First-principles data

## BaSm2Sc2O7 (No. 136)
r²SCAN results
mean electron mass: 0.83 electron masses

## BiFeIn2O6 (No. 146)
r2SCAN+U results
highest phonon frequency: 599 cm-1
highest longitudinal phonon frequency at gamma: 598 cm-1
mean phonon frequency: 297 cm-1
Debye temperature of the mean phonon frequency: 570 K
widest phonon gap: 10 cm-1
zero point energy: 55.3 meV/atom

## BaSn2S4 (No. 62)
r2SCAN+rVV10 shifted to the HSE06 gap results
refractive index at 589 nm (along a): 2.57
refractive index at 589 nm (along b): 2.70
refractive index at 589 nm (along c): 2.69

## Nb2Mo (No. 139)
r²SCAN results
unscreened plasma energy of free electrons: 7.44 eV
least unscreened plasma energy over polarisations: 6.53 eV
lowest plasmon: 10.94 eV
plasmonic quality −ε1/ε2 at 633 nm: 0.11
sunlight absorbed by an opaque piece: 32 %
daylight through a 10 nm film: 16 %

## ordered CuGa0.5Al0.5O2 (No. 164), Mg replacing Cu
r2SCAN with HSE06 band edges results
zero phonon line (hole capture at charge 0): 2.45 eV
relaxation energy (hole capture at charge 0): 0.26 eV
mean phonon energy (hole capture at charge 0): 83 meV
lower bound on the Huang Rhys factor (hole capture at charge 0): 3.1
classical barrier to nonradiative capture (hole capture at charge 0): 4.72 eV
emission peak if radiative (hole capture at charge 0): 2.20 eV

## 4H-SiC (P63mc), W on Si's site, site 2a at 0 0 0
HSE06 results
zero phonon line (hole capture at charge 0): 1.66 eV
relaxation energy (hole capture at charge 0): 0.35 eV
mean phonon energy (hole capture at charge 0): 91 meV
lower bound on the Huang Rhys factor (hole capture at charge 0): 3.8
emission peak if radiative (hole capture at charge 0): 1.31 eV
emission width at 300 K (hole capture at charge 0): 0.43 eV

## C5H8N2O (No. 2)
r2SCAN+rVV10 results
mean electron mass: 3.50 electron masses

## M'-type YTaO4
HSE06 results
computed least direct gap: 6.15 eV
computed band gap with spin-orbit coupling: 5.74 eV
density: 7.53 g/cm³
energy above competing phases: -61 meV/atom
experiment: band gap 5.1 eV (powder, absorption edge and luminescence excitation); YTaO4 (C2/c): band gap 5.0 eV (transmittance); YTaO4 (M' monoclinic, P2/c): density 7.55 g/cm³ (lightly doped phosphor)

## Sr2InTaO6 (No. 12), (11-1) slab, O-terminated, with InTaO2 beneath, from the bulk band edges
HSE06 results
surface electron affinity: 1.1 eV

## Sc3HfSi4O13N (No. 12)
fully quasi-harmonic phonons in HSE06 (with r2SCAN's k-mesh correction) results
mean linear thermal expansion at 300 K in the full quasi-harmonic approximation by HSE06: 2.7 10⁻⁶/K

## Bi2Au5F21 (No. 2)
r2SCAN + spin-orbit coupling results
valence spin splitting: 0.00 meV
valence spin splitting coefficient α: 0.00 eV Å
conduction spin splitting: 0.00 meV
conduction spin splitting coefficient α: 0.00 eV Å

## RbVOF3 (No. 55)
r2SCAN+U results
elastic constant (C11): 45.3 GPa
elastic constant (C12): 20.0 GPa
elastic constant (C13): 19.5 GPa
elastic constant (C22): 52.6 GPa
elastic constant (C23): 21.9 GPa
elastic constant (C33): 141 GPa

## YTiRuAg (P4mm)
r²SCAN results
volume: 19 Å³ per atom

## BaYAuTe2Se (Cmcm)
r2SCAN+rVV10 results
electrons per atom (filled shells, Ba 5p): 6.0
band centre from the valence band top (filled shells, Ba 5p): -13.56 eV
electrons per atom (filled shells, Y 4d): 1.9
electrons per atom (filled shells, Au 5d): 9.7
band centre from the valence band top (filled shells, Au 5d): -4.13 eV
electrons per atom (filled shells, Te 5s): 1.8

## non-crystalline SiO2-B2O3-CaO-Al2O3 (molar ratio 62.8:13.4:20.9:2.9)
r2SCAN+rVV10 results
remark: a learned potential made the glass; this method failed its lab check; its conductivities tend to be low
Allen-Feldman thermal conductivity (100 K): 0.395 W/(m K)
Allen-Feldman thermal conductivity (150 K): 0.539 W/(m K)
Allen-Feldman thermal conductivity (200 K): 0.639 W/(m K)
Allen-Feldman thermal conductivity (250 K): 0.711 W/(m K)
Allen-Feldman thermal conductivity (400 K): 0.839 W/(m K)
Allen-Feldman thermal conductivity (500 K): 0.885 W/(m K)

## Y2MnRh3 (No. 166)
r²SCAN results
field gradient Vzz (Rh): -8.14 ×10²¹ V/m²
field gradient's asymmetry (Rh): 0.94